First-principles data

Compound	Space group	Case	Functional	Remark	Volume [Å³ per atom]	lab value
ScNi2Au	P4/mmm	-	DFT (r2SCAN)	-	14.1	-
CsNb2O4	P4/mmm	-	DFT (r2SCAN)	-	13.7	-
Sc5Ge3	P63/mcm	-	DFT (r2SCAN)	-	20.1	-
La3Ni2B2N3	I4/mmm	-	DFT (r2SCAN)	-	14.1	volume 14.38 Å³/atom (diffraction)
α-Na3AlH6	-	-	r2SCAN+rVV10	-	10.9	volume 10.59 Å³/atom (diffraction)
SrPtGe3	I4mm	+1.2% uniaxial strain along [001]	WC	-	20.5	-
Mn3CoFe6Ni6	I4mm	+3% uniaxial strain along [001]	DFT (PBEsol)	-	11.1	-
C22H22Cl2S2	P-1	-	r2SCAN+rVV10	-	9.5	volume 9.95 Å³/atom (120 K, diffraction)
ordered HfSi0.5Ge0.5O4	Cmmm	-	MACE-MPA-0 (machine-learned potential)	-	10.7	-
ZrPdNiSi2	I-4m2	-	MS-PBEl	-	14.7	-
Mn2PtPd	P4/mmm	-	SevenNet-0 (machine-learned potential)	not the ground state	15.2	-
pseudobrookite Ga2TiO5	-	-	DFT (r2SCAN)	-	11.1	-
AgCu8	I4/mmm	+1.6% biaxial strain in the (001) plane	hybrid DFT (HSE06)	-	12.7	-
Co4Zn9	I-43m	-	DFT (r2SCAN)	-	13.0	-
YScZn4	Immm	-	DFT (r2SCAN)	-	18.6	-
NaMnBi	P4/nmm	-	r2SCAN+rVV10	-	25.7	-